{"compound": "RbMgZnBr5", "space_group": "C2/c, monoclinic", "method": "r2SCAN+rVV10", "me* at 6° from the ab-plane normal [m_0]": 0.33, "b-axis electron effective mass [m_0]": 0.34, "electron effective mass at 6° from the a axis [m_0]": 0.39}
{"compound": "BeO", "space_group": "P42/mnm", "system": "Li on Be's site", "method": "hybrid DFT (HSE06)", "remark": "further charges may be stable", "(0/−1) level relative to the valence band maximum [eV]": 0.99, "(0/−1) level's depth below the conduction band minimum [eV]": 8.15}
{"compound": "Ba2GaPbN", "space_group": "P2_1/m, monoclinic", "method": "hybrid DFT (HSE06)", "calculated band gap Eg [eV]": 0.00}
{"compound": "YCo3", "space_group": "R-3m, rhombohedral", "method": "DFT (r2SCAN)", "atomic volume [A^3/atom]": 14.7, "observed": "volume = 14.79 Å³/atom (diffraction)"}
{"compound": "La7YO12", "space_group": "Pm, monoclinic", "system": "pressure: 12 GPa", "method": "hybrid DFT (HSE06)", "lowest photon energy hν with α ≥ 10 μm⁻¹ [eV]": 5.329, "reflectance at 589 nm [%]": 13.40, "refractive index at 589 nm": 2.155, "imaginary part of the refractive index at 589 nm": 0.000, "refractive index at 193 nm": 2.749, "imaginary part of the refractive index at 193 nm": 0.453}
{"compound": "ZnSiAsP", "space_group": "Cc, monoclinic", "system": "temperature: 300", "method": "DFT (r2SCAN)", "lattice thermal conductivity along the c axis at 300 K (BTE, r2SCAN) [W/(m K)]": 23.95}
{"compound": "Y3PtSn2", "space_group": "Pnma, orthorhombic", "method": "DFT (r2SCAN)", "average Bader charge of Y [e]": 1.62, "average Bader charge of Pt [e]": -1.92, "average Bader charge of Sn [e]": -1.48}
{"compound": "Na3Ag3W2O6F6", "space_group": "R-3, rhombohedral", "system": "Nb substituting for W (Nb_W)", "method": "DD-RSH-CAM", "remark": "further charges may be stable", "(0/−1) level relative to the valence band maximum [eV]": 2.05, "(0/−1) level's depth below the conduction band minimum [eV]": 4.06}
{"compound": "YCrF6", "space_group": "C2/m, monoclinic", "method": "r2SCAN+U+rVV10", "remark": "elastically unstable", "elastic modulus c11 [GPa]": 187, "elastic modulus c12 [GPa]": 0.1, "elastic modulus c13 [GPa]": 107, "elastic modulus c22 [GPa]": 60.7, "elastic modulus c23 [GPa]": -0.4, "elastic modulus c33 [GPa]": 143}
{"compound": "PtPdSe4", "space_group": "P2_1/c, monoclinic", "system": "(001) in-plane biaxial strain of +1.5%", "method": "r2SCAN+rVV10", "distance from Pd to its farthest first-shell neighbor [Å]": 2.467, "perpendicular strain ε⊥ along the (001) normal [%]": -2.217}
{"compound": "CsAgSnCl6", "space_group": "P312, trigonal", "method": "DFT (PBEsol)", "calculated band gap Eg [eV]": 1.72}
{"compound": "Pt4Si", "space_group": "P4/nmm, tetragonal", "method": "PBEsol with spin–orbit coupling", "a-axis resistivity at 300 K [μΩ cm]": 10, "electrical resistivity along the c axis at 300 K [μΩ cm]": 22}